DFT results

EuPdAu4 [R3m, #160] was studied in r²SCAN, where its formation enthalpy equals -0.55 eV atom⁻¹. Within HSE, PtSb2 [Fm-3m, #225] is found to have a formation enthalpy of -0.34 eV atom⁻¹. Experiment gives PtSb2 (Pa-3) a formation enthalpy of -159.6 kJ/mol, or -0.5514 eV/atom (powder, high-temperature direct synthesis calorimetry). FeNi2Cu [R-3m] was studied in r²SCAN, where its formation enthalpy equals 0.00 eV atom⁻¹. Mg2NiCu5 [P4/mmm] was studied in r²SCAN, where its formation enthalpy equals -0.02 eV atom⁻¹. Within GGA-PBEsol, Mo9Pd2Pt [C2/m, #12] is found to have a formation enthalpy of -0.01 eV atom⁻¹. BN [F-43m] was studied in r2SCAN+D4, where its formation enthalpy equals -1.37 eV atom⁻¹. Experimentally, BN (F-43m) has a formation enthalpy of -266.1 kJ/mol (cubic (c-BN), 298 K). GaAuBi2 [R3m, #160] was studied in rSCAN (remark: doubtful: it includes the strain energy of another functional's geometry), where its formation enthalpy equals 0.11 eV atom⁻¹. Within r²SCAN, Sc2Cr4Zn3C3 [C2/c, #15] is found to have a formation enthalpy of -0.31 eV atom⁻¹. C18H24I2 [P-1, #2] was studied in r2SCAN+rVV10, where its formation enthalpy equals -0.11 eV atom⁻¹. Within r²SCAN, CuInSn [P42/mmc, #131] is found to have a formation enthalpy of -0.01 eV atom⁻¹. Within GGA-PBEsol, HfGeS [P4/nmm] is found to have a formation enthalpy of -1.17 eV atom⁻¹. AuAgF6 [P312] was studied in GGA-PBEsol, where its formation enthalpy equals -1.05 eV atom⁻¹. Ag5ZnAl6 [Cmmm, #65] was studied in r²SCAN, where its formation enthalpy equals 0.04 eV atom⁻¹. Yb2Ti2O7 [Fd-3m] was studied in r2SCAN0, where its formation enthalpy equals -3.67 eV atom⁻¹. AgIn2Sb [Cm, #8] was studied in HSE (remark: doubtful: it includes the strain energy of another functional's geometry), where its formation enthalpy equals 0.08 eV atom⁻¹. Within r²SCAN, Ba2PrSbO6 [Fm-3m, #225] is found to have a formation enthalpy of -2.82 eV atom⁻¹. Within r²SCAN, Fe6SnSi [P4/mmm, #123] is found to have a formation enthalpy of -0.03 eV atom⁻¹. Within revTPSS, CdI2-type HfTe2 is found to have a formation enthalpy of -0.85 eV atom⁻¹. Ba3V4(PO4)6 [P21, #4] was studied in r2SCAN+U, where its formation enthalpy equals -2.82 eV atom⁻¹. Zr3C2 [R3m] was studied in r²SCAN, where its formation enthalpy equals -0.87 eV atom⁻¹. CsPrCr2O8 [P-3m1, #164] was studied in r²SCAN, where its formation enthalpy equals -2.37 eV atom⁻¹. Within r2SCAN+SOC, YbWF6 [Fm-3m, #225] is found to have a formation enthalpy of -3.06 eV atom⁻¹. CaHfO3 [P4/mbm, #127] was studied in r²SCAN, where its formation enthalpy equals -3.58 eV atom⁻¹. Experiment gives CaHfO3 (Pnma) a formation enthalpy of -433 kcal/mol (298 K). Within r2SCAN+rVV10, CsNa2I3 [Immm] is found to have a formation enthalpy of -1.54 eV atom⁻¹. La2MnPd9 [P4/mmm, #123] was studied in r²SCAN, where its formation enthalpy equals -0.64 eV atom⁻¹. Cs2Rb2Ag2PAs [Pm, #6] was studied in GGA-PBEsol, where its formation enthalpy equals -0.34 eV atom⁻¹. MgHfPdPt [F-43m, #216] was studied in r²SCAN, where its formation enthalpy equals -0.92 eV atom⁻¹. Zr3Pt3Sb4 [I-43d, #220] was studied in r²SCAN, where its formation enthalpy equals -0.91 eV atom⁻¹. Within r2SCAN+U, BaCr2O4 [Pmmn] is found to have a formation enthalpy of -2.61 eV atom⁻¹. Within r²SCAN, Cs2Cu3ZrF12 [P21/m] is found to have a formation enthalpy of -2.77 eV atom⁻¹. Hf2TiSiGe [Cm, #8] was studied in MACE-MPA-0 (machine-learned potential), where its formation enthalpy equals -0.64 eV atom⁻¹. Within GGA-PBEsol, Ta6C3N [R3, #146] is found to have a formation enthalpy of -0.77 eV atom⁻¹.